Simulation summary

1. PtTa3Hf2 (R-3m): mBEEF atomic volume 18.4 A^3/atom
2. Al2GaZr2 (Fdd2): r2SCAN meta-GGA volume-normalized absorption cross section of a small nanosphere in water (400–700 nm) 13 μm²/μm³, volume-normalized absorption cross section of a small nanosphere in water (700–1350 nm) 4.9 μm²/μm³
3. AuRh2Ti3 (P4/mmm): r2SCAN meta-GGA plasma frequency ωp 3.98 eV, rms band velocity at the Fermi level 3.57 ×10⁵ m/s, interconnect figure of merit ρλ 12.1 ×10⁻¹⁶ Ω m², lowest plasma frequency ωp 3.39 eV, highest plasma frequency ωp in any direction 4.25 eV, ρ × λ (best axis) 11.1 ×10⁻¹⁶ Ω m²
4. melt-quenched amorphous Se-Ge-Ga (39 at.% Ge and 13 at.% Ga, balance Se): a learned potential density ρ 4.721 g/cc, number density 37.759 atoms/nm³, mean coordination number 3.211
5. Cs5ReO6 (C2/m): r2SCAN meta-GGA heat of formation -1.77 eV atom⁻¹
6. NiMoSi (Pnma): r2SCAN meta-GGA shortest Ni–Si bond length 2.26 Å, shortest Mo–Si bond length 2.56 Å
7. BeLa2O4 (P21/c): HSEsol heat of formation -3.39 eV atom⁻¹
8. BaSnSi3O9 (P-6c2), F on O's site, site 12l at 0.09 0.41 0.11, in the growth that favours it most: r2SCAN with HSE06 band edges defect formation enthalpy with the Fermi energy at midgap 0.78 eV
9. Ca2BiInO6 (P21/c): r2SCAN meta-GGA K/μ 2.08, speed of sound (longitudinal) 6.03 km s⁻¹, speed of sound (transverse waves) 3.27 km s⁻¹, average sound velocity 3.65 km s⁻¹, ΘD 459 K, minimum lattice thermal conductivity 1.3 W m-1 K-1
10. Ge5SbTe4 (I4/mmm): r2SCAN+rVV10 shortest Ge–Sb bond length 2.89 Å, shortest Ge–Te bond length 2.93 Å
11. GeSnSe (89.6% Ge) (Pnma), random solid solution: r2SCAN+rVV10 heat of formation -0.24 eV atom⁻¹
12. ruthenium diboride (Pmmn), Ru-site W, 1/8 substitution: GGA-PBEsol substitution energy E_sub -0.24 eV
13. Ni12Co5Y2 (R-3m): r2SCAN meta-GGA average Bader charge of Y 1.75 e, average Bader charge of Co 0.03 e, average Bader charge of Ni -0.30 e
14. InAl2As3 (Imm2): HSE06@PBE theoretical minimum direct energy gap 1.813 eV
15. C7H5Br2O2Re (P21/m): r2SCAN+rVV10 energy above hull (E_hull) 222 meV per atom, energy of cohesion 5.10 eV atom⁻¹, density ρ 3.40 g/cc, formation energy with SOC -0.251 eV atom⁻¹
16. C4H10N4O6 (P21/c): r2SCAN+rVV10 atomic volume 8.4 A^3/atom [lab value: volume 8.86 Å³/atom (80 K, diffraction)]